cubic barium indium tantalate (Fm-3m) (for T = 300 K) was studied in r2SCAN meta-GGA, where its lattice thermal conductivity equals 6.7 W/(m K), its isotopically pure lattice thermal conductivity equals 6.7 W/(m K), its lattice thermal conductivity in 100 nm grains equals 5.0 W/(m K), its lattice thermal diffusivity equals 2.8 mm²/s, its isochoric heat capacity equals 2.39 MJ/(m³ K) and its heat capacity weighted anharmonic linewidth percent of frequency equals 2.1.
cubic PtCa8N4 (F-43m) was studied in HSE06 hybrid DFT, where its electronic permittivity equals 10.9, its refractive index equals 3.30, its birefringence equals 0.000, its reflectance below the gap equals 0.286 and its electronic polarisability equals 53.7 Å³ per formula unit.
cubic CaO(100) contacted by hexagonal Tc(0001) was studied in r2SCAN+rVV10 with HSE06 band edges (remark: this method failed a lab check: a barrier's change between two metals on one substrate), where its electron barrier equals 2.17 eV and its hole barrier equals 3.14 eV.
orthorhombic GaZnPO (Pca21) was studied in SevenNet-l3i5 (machine-learned potential), where its lowest optical phonon at the zone centre (negative if imaginary) equals 73.45 cm⁻¹.
Cs3Tl3PbBr8 (R-3m) was studied in HSE06 hybrid DFT, where its theoretical least direct gap equals 4.04 eV, its theoretical band gap with spin-orbit coupling equals 3.62 eV and its theoretical least direct gap with spin-orbit coupling equals 3.68 eV.
Within r2SCAN meta-GGA, tetragonal Al4Ti2Zr (I4/mmm) is found to have a field gradient Vzz (Zr) of 3.90 ×10²¹ V/m², a field gradient's asymmetry (Zr) of 0.38, a quadrupole coupling size (Zr) of 16.6 MHz, a highest NQR line (Zr) of 4.85 MHz, a field gradient Vzz (Ti) of -3.08 ×10²¹ V/m² and a field gradient's asymmetry (Ti) of 0.12.
Within r2SCAN with HSE06 band edges, O on the P site (O_P) in tetragonal Al3CuP2Se2 (P-4m2) (at the chemical potential limit most favorable to the defect) (remark: further charges may be stable) is found to have a formation energy with Fermi level at valence band top (charge +1) of 1.80 eV, a formation energy with Fermi level at valence band top (charge 0) of 3.06 eV and a formation energy with Fermi level at valence band top (charge -1) of 4.27 eV.
Within r2SCAN+rVV10, triclinic C9H12N4O4S (P-1) is found to have an energy above hull of 214 meV/atom, a cohesive energy of 4.69 eV/atom and a density of 1.57 g/cm³.
BaFe3(CO3)4 (R3) was studied in r2SCAN+U (remark: has imaginary modes; without LO-TO splitting), where its highest zone-center phonon equals 1511 cm⁻¹.
Within r2SCAN with HSE06 band edges, Cl on O's site in perovskite YGaO3 (Pnma) (site 8d at 0.2 0.55 0.7) (remark: further charges may be stable) is found to have a unpaired electrons (charge +1) of 0.00 and a unpaired electrons (charge 0) of 1.
Within r2SCAN meta-GGA, CaMg2Cu4 (I4/mmm) is found to have a colour CIELAB (L*) of 90, a colour CIELAB (a*) of 0.00, a colour CIELAB (b*) of 11 and a colour CIELAB (C*) of 11.
Within r2SCAN meta-GGA, trigonal GaInCu2O4 (P-3m1) (remark: without LO-TO splitting) is found to have a highest zone-center phonon of 740 cm⁻¹.
BiInO3 (Pna21) was studied in r2SCAN meta-GGA, where its mean phonon frequency (Bi) equals 103 cm-1, its mean phonon frequency (In) equals 171 cm-1 and its mean phonon frequency (O) equals 372 cm-1.
monoclinic CrGaO3 (C2/c) was studied in r2SCAN+U, where its theoretical band gap equals 3.11 eV.
tetragonal Mg2BaN2 (I4/mmm) was studied in r2SCAN meta-GGA, where its mean Bader basin volume (Ba) equals 25.8 Å³, its mean Bader basin volume (Mg) equals 5.0 Å³ and its mean Bader basin volume (N) equals 21.6 Å³.
Cs3AgO2 (Pnnm) was studied in r2SCAN+rVV10, where its bulk modulus equals 25 GPa.
BaAgAuBi2 (P21/m) was studied in r2SCAN+rVV10, where its states at the Fermi level per eV per atom of its element (Ba 5d) equals 0.29, its states at the Fermi level per eV per atom of its element (Ag 4d) equals 0.079, its states at the Fermi level per eV per atom of its element (Au 5d) equals 0.11, its states at the Fermi level per eV per atom of its element (Bi 6s) equals 0.027 and its states at the Fermi level per eV per atom of its element (Bi 6p) equals 0.57.
rhombohedral Cu2Sb3 (R-3c) was studied in r2SCAN meta-GGA, where its states at Fermi level with spin-orbit coupling equals 0.36 per eV per atom.
AgCu2TaS4 (P-42m) (at 300 K) was studied in r2SCAN meta-GGA, where its cubic forces at classical thermal displacements percent of harmonic equals 19, its four phonon percent of heat carrying phonons scattering equals 19 and its tunnelling percent of conductivity equals 2.
tetragonal Au2Sr4BaO8 (I4/mmm) (for T = 300 K) was studied in r2SCAN meta-GGA, where its cubic forces at classical thermal displacements percent of harmonic equals 17, its four phonon percent of heat carrying phonons scattering equals 12 and its tunnelling percent of conductivity equals 9.
Within r2SCAN+rVV10, AsP (P21/m) is found to have an absorption of a small sphere in water (400 to 700 nm) of 3.4 μm²/μm³ and an absorption of a small sphere in water (700 to 1350 nm) of 0.24 μm²/μm³.
triclinic Y13Gd3O23 (P1) was studied in r2SCAN meta-GGA, where its bulk modulus equals 140 GPa.
tetragonal AlGaAs2(100) [zincblende (110)] grown on cubic GaP(110) was studied in r2SCAN+rVV10 (remark: not checked against measurements), where its valence offset (film less substrate) equals 0.28 eV and its conduction offset (film less substrate) equals -0.13 eV.
amorphous Si53H47 at 1.778 g/cm³ was studied in r2SCAN with HSE06's shift (remark: a learned potential made the glass; this method failed a lab check: refractive index), where its refractive index at 633 nm equals 2.907.
tetragonal Y2VO8As (I-4m2) (for T = 600 K) was studied in r2SCAN meta-GGA, where its frequency below which heat is carried in 100 nm grains (50%) equals 86 cm-1 and its frequency below which heat is carried in 100 nm grains (90%) equals 212 cm-1.
In the lab, unstrained NbNi3 (I4/mmm) shows a volume of 12.14 Å³/atom (diffraction). γ''-NbNi3 (I4/mmm) (+1% uniaxial strain along [001]) was studied in PET-OMat-S (machine-learned potential), where its volume equals 12.4 Å³ per atom.
Within r2SCAN+rVV10, orthorhombic Sm2BaSe4 (Pnma) is found to have an electron mass (along b) of 0.31 m_e, an electron mass (along c) of 0.61 m_e and an electron mass (along a) of 1.1 m_e.
Within r2SCAN meta-GGA, triclinic InRu2La4 (P1) is found to have a mean Bader charge (La) of 1.05 e, a mean Bader charge (Ru) of -1.60 e and a mean Bader charge (In) of -1.01 e.
monoclinic Sn2Ni2Ba (C2/m) was studied in r2SCAN meta-GGA, where its theoretical band gap equals 0.00 eV.
Ca2Ga2Ge (C2/m) was studied in r2SCAN meta-GGA, where its colour CIELAB (L*) equals 79, its colour CIELAB (a*) equals -2, its colour CIELAB (b*) equals 0.00 and its colour CIELAB (C*) equals 2.
Within r2SCAN meta-GGA, a neutral Zn vacancy in BaLa2ZnS5 (I4/mcm) (Zn-rich) is found to have a change of net moment of 0.0 μB.
Within DFT (PBEsol), monoclinic Al2Ag2S3Te (C2) is found to have a static dielectric constant of 9.3.